According to DFT (PBEsol), In3 Sb1 Te4 Zn1 in P1, no. 1 (remark: without LO-TO splitting) has a top optical phonon of 188 cm-1.

According to r2SCAN meta-GGA, Ge2 La1 Pt1 in Cmcm, no. 63 (remark: without LO-TO splitting) has a top optical phonon of 231 cm-1.

At the PET-MAD-S 1.6 (machine-learned potential) level, Au1 N1 Sr2 in R3m, no. 160 (remark: without LO-TO splitting) shows a top optical phonon of 339 cm-1.

At the HSE06 hybrid DFT level, Bi1 Co1 Se1 in Pmn2₁, no. 31 (on the lattice of CoBiTe) (remark: without LO-TO splitting) shows a top optical phonon of 231 cm-1.

At the PET-MAD-S 1.6 (machine-learned potential) level, Be3 S7 Se1 Zn5 in P3m1, no. 156 (remark: without LO-TO splitting) shows a top optical phonon of 648 cm-1.

According to r2SCAN+D3(BJ), 2H-tungsten diselenide (at 0.5 GPa) (remark: without LO-TO splitting) has a top optical phonon of 312 cm-1. Measurements on WSe2 (P63/mmc) at ambient pressure find a highest zone-centre phonon of 310 cm⁻¹ (resonant Raman scattering).

According to r2SCAN+rVV10, Mn1 Rb2 Te2 in Ibam, no. 72 (remark: without LO-TO splitting) has a top optical phonon of 196 cm-1.

According to r2SCAN meta-GGA, Cu1 O4 Y2 in Cmce, no. 64 (remark: without LO-TO splitting) has a top optical phonon of 622 cm-1.

According to DFT (PBEsol), Ir2 V1 Zn1 in P4/mmm, no. 123 (at 4 GPa) (remark: without LO-TO splitting) has a top optical phonon of 301 cm-1.

At the DFT (PBEsol) level, F5 Ga1 K2 in P4/mmm, no. 123 (remark: without LO-TO splitting) shows a top optical phonon of 520 cm-1.

According to DFT (PBEsol), Ba2 Hf1 Se4 in I4/mmm, no. 139 (remark: without LO-TO splitting) has a top optical phonon of 242 cm-1.

At the r2SCAN meta-GGA level, Ag5MgSbO6 in P-31c (remark: without LO-TO splitting) shows a top optical phonon of 654 cm-1.

According to DFT (PBEsol), Ag2 Ba2 F2 Se1 Te1 in P4mm, no. 99 (+3% biaxial strain in the (100) plane) (remark: without LO-TO splitting) has a top optical phonon of 242 cm-1.

According to optPBE-vdW, Ga3 In1 S2 Te2 in P3m1, no. 156 (remark: without LO-TO splitting) has a top optical phonon of 280 cm-1.

At the EAM (force field) level, Fe2 Ni3 Pt3 in Cm, no. 8 (remark: without LO-TO splitting) shows a top optical phonon of 283 cm-1.

At the HSE06 hybrid DFT level, Ag1 Al1 Hf1 Pd1 in F4̄3m, no. 216 (at 20 GPa) (remark: without LO-TO splitting) shows a top optical phonon of 279 cm-1.

According to DFT (PBEsol), Ag2 Ba1 P4 in Fddd, no. 70 (remark: without LO-TO splitting) has a top optical phonon of 432 cm-1.

At the DFT (PBEsol) level, Cu1 Ge2 P3 in Imm2, no. 44 (remark: without LO-TO splitting) shows a top optical phonon of 394 cm-1.

At the r2SCAN meta-GGA level, Rb2RuO4 in Pnma (remark: has imaginary modes; without LO-TO splitting) shows a top optical phonon of 853 cm-1.

At the rigid-ion Morse (force field) level, brookite (titania) (+4.5% shear strain between [100] and [001]) (remark: without LO-TO splitting) shows a top optical phonon of 870 cm-1. In experiments on unstrained TiO2 (rutile, P42/mnm), the highest zone-centre phonon is 826 cm⁻¹ (Raman).

According to r2SCAN meta-GGA, Nb1 Pd4 in I4/m, no. 87 (-1.5% biaxial strain in the (001) plane) (remark: without LO-TO splitting) has a top optical phonon of 202 cm-1.

According to r2SCAN meta-GGA, As1 F1 O4 Zr1 in C2/m, no. 12 (remark: without LO-TO splitting) has a top optical phonon of 956 cm-1.

At the DFT (PBEsol) level, Ge4 Pt1 S2 Se3 in R3m, no. 160 (remark: without LO-TO splitting) shows a top optical phonon of 239 cm-1.

According to r2SCAN meta-GGA, Ag1 Co1 In1 Pd1 in Pmmm, no. 47 (on the lattice of PtPdAgIn) (remark: without LO-TO splitting) has a top optical phonon of 184 cm-1.